DFT results

Compound	Symmetry	Theory	Incompressibility [GPa]	lab value
CoCu2Sn2	P-6m2	DFT-PBEsol	129	-
TbMn6Sn4Ge2	P6/mmm	DFT-r2SCAN	66	-
monoclinic Nb$_2$MnMg$_2$O$_8$	C2/c	DFT-r2SCAN	142	-
LaIrPt2Si	P4mm	DFT-r2SCAN	164	-
monoclinic yttrium zirconate (Y$_2$Zr$_2$O$_7$)	C2/m	DFT-r2SCAN	106	-
iseite (Mo$_3$Mn$_2$O$_8$)	-	DFT-r2SCAN	173	-
monoclinic Sn$_3$TiHf$_4$O$_{16}$	P2	DFT-r2SCAN	197	-
rhombohedral Rh$_3$Y$_2$Ge	R-3m	DFT-r2SCAN	148	-
tetragonal Pt$_2$FeMn	P4/mmm	DFT-r2SCAN	196	-
orthorhombic Ga$_4$RhFeY$_2$	Amm2	DFT-r2SCAN	102	-
tetragonal AuPd$_6$Ni	P4/mmm	DFT-r2SCAN	179	-
rhombohedral Ga$_6$IrCoBa$_2$	R-3m	DFT-r2SCAN	81	-
hexagonal ZnNi$_3$Ca$_2$	P6$_3$/mmc	DFT-r2SCAN	86	-
rhombohedral CoFe$_3$Ge$_4$	R3	DFT-r2SCAN	133	-
Li4Ni3Sn5O16	P1	r2SCAN+U	142	-
tetragonal Rh$_2$BaAsP	I4mm	PET-OMAD-S (machine-learned potential)	83	-
tetragonal Pt$_4$Fe$_5$	I4/mmm	DFT-r2SCAN	207	-
cubic Ni$_4$PdW	F-43m	SevenNet-0 (machine-learned potential)	215	-
orthorhombic UPdSe$_3$	Pnma	DFT-r2SCAN	69	-
LiAuCl2	R-3m	SevenNet-0 (machine-learned potential)	17	-
tetragonal Ag$_2$MgLa$_3$	P4/mmm	DFT-r2SCAN	46	-
tetragonal HgAg$_2$SiS$_4$	I-42m	DFT-r2SCAN	63	-
triclinic C$_{12}$H$_{14}$N$_2$OS	P-1	r2SCAN+rVV10	12	-
La3Rh2Pt2Ge4	Immm	DFT-r2SCAN	120	-
orthorhombic PtIrMo$_4$Nb$_2$	Pmmm	PET-OMat-S (machine-learned potential)	238	-
orthorhombic ZnMg$_2$F$_6$	Cmmm	DFT-r2SCAN	109	-
orthorhombic WZr$_3$N$_4$	Pmm2	DFT-PBEsol	293	-
tetragonal CrFeMnO$_4$	P4$_1$22	r2SCAN+U	180	-
tetragonal ScGeO	P4/nmm	DFT-r2SCAN	93	-
Sc4AsPSe2	P2/m	DFT-r2SCAN	90	-
orthorhombic calcium ferrate(IV) (CaFeO$_3$)	Pnma	r2SCAN+U	172	-
thiogallate-type cadmium aluminum selenide	-	r2SCAN+rVV10	41	bulk modulus = 52.1 GPa (at room temperature, by high-pressure x-ray diffraction)